Computed values

We ran r2SCAN+rVV10 on triclinic SiSCl (P-1, No. 2) and found that its energy above hull is 45 meV/atom, its cohesive energy is 4.03 eV/atom and its density is 2.02 g/cm³.

When trigonal CdSbAsO6 (P-31c, No. 163) is calculated with r²SCAN, the energy above hull is 14 meV/atom, the cohesive energy is 4.08 eV/atom, the density is 6.26 g/cm³ and the formation energy with spin-orbit coupling is -1.456 eV/atom.

When monoclinic C11H13NO (P21, No. 4) is calculated with r2SCAN+rVV10, the energy above hull is 147 meV/atom, the cohesive energy is 4.86 eV/atom and the density is 1.31 g/cm³.

When orthorhombic FeYbB4 (Pbam, No. 55) is calculated with r²SCAN (remark: One compound that might be among its lowest competing phases, Yb2FeB6 (structure by analogy, space group Pbam, with 36 atoms in its primitive cell), went uncalculated, so the energy above the hull may be too low), the energy above hull is 0.0 meV/atom.

We ran r²SCAN on fischesserite (AuAg3Se2) and found that its energy above hull is 0.0 meV/atom, its cohesive energy is 3.00 eV/atom, its density is 8.92 g/cm³ and its formation energy with spin-orbit coupling is -0.141 eV/atom. Experiment gives it a density of 9.05 g/cm³ (fischesserite, calculated from X-ray cell) and a formation enthalpy of -77.17 kJ/mol (powder, 298.15 K, EMF of solid-state galvanic cells).

When monoclinic NpIBr6 (C2/m, No. 12) is calculated with r2SCAN+rVV10, the energy above hull is 62 meV/atom, the cohesive energy is 2.86 eV/atom, the density is 4.46 g/cm³ and the formation energy with spin-orbit coupling is -0.973 eV/atom.

We ran r2SCAN+rVV10 on monoclinic CeLa2K3Te6 (C2/m, No. 12) and found that its energy above hull is 0.0 meV/atom, its cohesive energy is 4.27 eV/atom, its density is 4.72 g/cm³ and its formation energy with spin-orbit coupling is -1.712 eV/atom.

When Rb2ZrTe3 (C2/c) is calculated with r2SCAN+rVV10, the energy above hull is 10 meV/atom, the cohesive energy is 3.73 eV/atom, the density is 4.36 g/cm³ and the formation energy with spin-orbit coupling is -1.203 eV/atom.

We ran r²SCAN on triclinic IrAg2Cl2F4 (P-1, No. 2) and found that its energy above hull is 0.0 meV/atom, its cohesive energy is 3.35 eV/atom, its density is 5.80 g/cm³ and its formation energy with spin-orbit coupling is -1.252 eV/atom.

We ran r²SCAN on monoclinic IrLi3K2O6 (C2/m, No. 12) and found that its energy above hull is 83 meV/atom, its cohesive energy is 4.02 eV/atom, its density is 4.14 g/cm³ and its formation energy with spin-orbit coupling is -1.477 eV/atom.

We ran r2SCAN+rVV10 on monoclinic MnAgP2S6 (C2, No. 5) and found that its energy above hull is 9 meV/atom, its cohesive energy is 3.66 eV/atom and its density is 3.36 g/cm³.

When triclinic SrCrP2O8 (P-1, No. 2) is calculated with r2SCAN+U, the energy above hull is 113 meV/atom and the density is 3.61 g/cm³.

We ran r²SCAN on AcNpN3 (R-3c) and found that its energy above hull is 0.0 meV/atom, its cohesive energy is 5.99 eV/atom, its density is 10.85 g/cm³ and its formation energy with spin-orbit coupling is -1.583 eV/atom.

We ran r²SCAN on monoclinic RbLiN2O6 (C2/c, No. 15) and found that its energy above hull is 28 meV/atom, its cohesive energy is 3.91 eV/atom and its density is 2.52 g/cm³.

We ran r2SCAN+rVV10 on orthorhombic HgLaFrTe3 (Cmcm, No. 63) and found that its energy above hull is 0.0 meV/atom, its density is 6.57 g/cm³ and its formation energy with spin-orbit coupling is -1.250 eV/atom.

We ran r2SCAN+U on triclinic NiAgLi2Cl6 (P1, No. 1) and found that its energy above hull is 45 meV/atom and its density is 3.26 g/cm³.

We ran r²SCAN on tetragonal InAgSiS4 (I-4, No. 82) and found that its energy above hull is 2 meV/atom, its cohesive energy is 3.77 eV/atom and its density is 3.71 g/cm³.

When tetragonal Tl2SeI2Br4 (I4/m, No. 87) is calculated with r2SCAN+rVV10, the energy above hull is 20 meV/atom, the cohesive energy is 2.28 eV/atom, the density is 5.99 g/cm³ and the formation energy with spin-orbit coupling is -0.432 eV/atom.

When tetragonal HfFeSbO6 (P42nm, No. 102) is calculated with r2SCAN+U, the energy above hull is 25 meV/atom, the density is 7.18 g/cm³ and the formation energy with spin-orbit coupling is -2.398 eV/atom.

We ran r2SCAN+U on CaMn(PO4)2 (C2/m) and found that its energy above hull is 0.0 meV/atom and its density is 3.41 g/cm³.

When rhombohedral OsRbF6 (R-3, No. 148) is calculated with r²SCAN, the energy above hull is 0.0 meV/atom, the cohesive energy is 4.19 eV/atom, the density is 5.10 g/cm³ and the formation energy with spin-orbit coupling is -2.420 eV/atom.

We ran r²SCAN on monoclinic PuSr2Cs2O6 (C2/m, No. 12) and found that its energy above hull is 27 meV/atom, its cohesive energy is 4.91 eV/atom, its density is 5.53 g/cm³ and its formation energy with spin-orbit coupling is -2.662 eV/atom.

When trigonal FeCu2Ba2F11 (P32, No. 145) is calculated with r2SCAN+U, the energy above hull is 1 meV/atom and the density is 4.95 g/cm³.

When BaGa2SiSe6 (P1) is calculated with r2SCAN+rVV10, the energy above hull is 0.0 meV/atom, the cohesive energy is 3.99 eV/atom and the density is 4.94 g/cm³. As measured, BaGa2SiSe6 (trigonal, R3) has a density of 4.984 g/cm³ (calculated from X-ray cell).

We ran r2SCAN+rVV10 on orthorhombic PdRb3O2 (Pnnm, No. 58) and found that its energy above hull is 55 meV/atom, its cohesive energy is 3.10 eV/atom and its density is 4.47 g/cm³.

When trigonal Na12Cs2S7 (P-3, No. 147) is calculated with r²SCAN, the energy above hull is 27 meV/atom, the cohesive energy is 2.92 eV/atom and the density is 2.53 g/cm³.

When C2Cl6 (Pnma) is calculated with r2SCAN+rVV10, the energy above hull is 0.0 meV/atom, the cohesive energy is 3.21 eV/atom and the density is 2.26 g/cm³.

We ran r²SCAN on monoclinic VIrSrO6 (C2, No. 5) and found that its energy above hull is 115 meV/atom, its cohesive energy is 5.46 eV/atom, its density is 5.93 g/cm³ and its formation energy with spin-orbit coupling is -2.068 eV/atom.

When Sm2Cu(SO4)2(TeO3)2 (P-1) is calculated with r²SCAN (remark: 4f levels left out), the energy above hull is 0.0 meV/atom, the density is 5.20 g/cm³, the net moment without 4f moments is 0.00 μB per formula unit and the formation energy with spin-orbit coupling is -1.972 eV/atom.

When monoclinic NpPb2TeO8 (P21/c, No. 14) is calculated with r²SCAN, the energy above hull is 0.0 meV/atom, the cohesive energy is 4.80 eV/atom, the density is 8.48 g/cm³ and the formation energy with spin-orbit coupling is -1.842 eV/atom.

When monoclinic HfSrBr6 (C2/m, No. 12) is calculated with r2SCAN+rVV10, the energy above hull is 37 meV/atom, the cohesive energy is 4.04 eV/atom, the density is 4.61 g/cm³ and the formation energy with spin-orbit coupling is -1.849 eV/atom.

When monoclinic Ru2Pr5O12 (C2/m, No. 12) is calculated with r²SCAN (remark: 4f levels left out), the energy above hull is 0.0 meV/atom, the density is 6.44 g/cm³ and the net moment without 4f moments is 0.00 μB per formula unit.